Calculated properties

BaIn$_2$Rh$_2$ (#70) by r2SCAN → electrons per atom (filled shells, In 5p) 2.1, band centre from the Fermi level (filled shells, In 5p) -2.47 eV
At$_3$InTl$_2$ (#71) by r²SCAN+rVV10 shifted to the HSE06 gap → refractive index at 589 nm (along a) 3.24, refractive index at 589 nm (along b) 3.30, refractive index at 589 nm (along c) 3.24
SrMg2Sb2 (P-3m1), Sr vacancy, in the growth that favours it most by r²SCAN+rVV10 with HSE06 band edges → formation energy with Fermi level at valence band top (charge +2) 2.93 eV, formation energy with Fermi level at valence band top (charge 0) 2.21 eV, formation energy with Fermi level at valence band top (charge -1) 2.24 eV, formation energy with Fermi level at valence band top (charge -2) 2.38 eV
CdFeCl14 (P1) by r²SCAN+rVV10 → field gradient Vzz (Cd) 10.3 ×10²¹ V/m², field gradient's asymmetry (Cd) 0.99, field gradient Vzz (Fe) 4.54 ×10²¹ V/m², field gradient's asymmetry (Fe) 0.76
calcium ferrite (CaFe$_2$O$_4$) by r²SCAN+U → bulk modulus 179 GPa [experimental value: bulk modulus 159 GPa (single crystal, single-crystal X-ray diffraction under pressure)]
AlCsTe$_2$ (#15) by r²SCAN+rVV10 → nearest neighbours (Al–Te) 2.62 Å, nearest neighbours (Cs–Te) 3.94 Å
4H-SiC covered by amorphous LuPO$_4$ by r²SCAN with hybrid band edges (remark: a learned potential made the glass) → hole barrier 2.061 eV
CeO$_5$PTl (#15) by r2SCAN → hole mass (along b) 2.0 m_e, hole mass (at 9° from [101]) 3.1 m_e, hole mass (at 4° from [10−1]) 3.9 m_e